DFT results

crystal; space group; method; result; experiment
MgTl2Cl4; C2/m, #12; PBEsol; mean atomic volume 25.9 A^3/atom; -
filled skutterudite NdOs4As12; -; r2SCAN; bulk modulus B 145 GPa; -
Ba2NiWO6; Fm-3m; HSE06; calculated band gap E_g 4.54 eV; band gap = 3.2 eV (powder, UV-visible diffuse reflectance)
In2Mo3O12; Pbcn; r2SCAN; formation energy per atom -2.04 eV per atom; -
Mo2PtC; P-3m1; r2SCAN; product of resistivity and electron mean free path along the least favourable axis 11.8 ×10⁻¹⁶ Ω m²; -
Ra4GdMn3O12; R-3m, #166; HSE06; "magnitude of the largest Gd magnetic moment within atomic spheres 6.84 μ_B; magnitude of the largest Mn magnetic moment within atomic spheres 2.56 μ_B; magnitude of the largest O magnetic moment within atomic spheres 0.13 μ_B"; -
ScPO4; P6422; r²SCAN shifted to the HSE06 gap; "direct absorption onset at α = 1 μm⁻¹ 6.96 eV; calculated onset–gap separation (E_onset − E_gap) 0.10 eV; direct absorption onset at α = 10 μm⁻¹ 7.02 eV; coefficient of direct absorption for 589 nm light 0.00 per μm; photovoltaic efficiency limit of a 0.5 μm film from direct optical transitions 0.0 %"; -
LaMg2Bi2; P-3m1, #164; r²SCAN+rVV10; "ρ_calc 6.60 g/cc; E_hull (compound itself excluded from the hull) 43 meV atom⁻¹; E_coh per atom 3.23 eV per atom; N(E_F) 0.50 per eV per atom"; -
ZrCu2Zn10; Fmmm, #69; r2SCAN; "V_zz at the Zr nucleus -2.51 ×10²¹ V/m²; Zr quadrupolar asymmetry parameter η_Q 0.33; magnitude of e²qQ/h at the Zr site 10.7 MHz; maximum zirconium nuclear quadrupole resonance (NQR) frequency 3.14 MHz; V_zz at the Cu nucleus 1.59 ×10²¹ V/m²; Cu quadrupolar asymmetry parameter η_Q 0.83"; -
LaRh6P4; P-6m2; r2SCAN; "V_zz at the La nucleus -4.59 ×10²¹ V/m²; La quadrupolar asymmetry parameter η_Q 0.00; magnitude of e²qQ/h at the La site 22.8 MHz; maximum lanthanum nuclear quadrupole resonance (NQR) frequency 4.90 MHz"; -
C9H14Br2O2; P-1; r²SCAN+rVV10 shifted to the HSE06 gap; "refractive index at 589 nm at 40° to the c axis 1.63; n (λ = 589 nm, E at 37° to a) 1.70; refractive index at 589 nm in a direction 31° from the b axis 1.71"; -
Sr2Cu2HfSe5; C2/m; HSE06; m_e* 0.40 m_e; -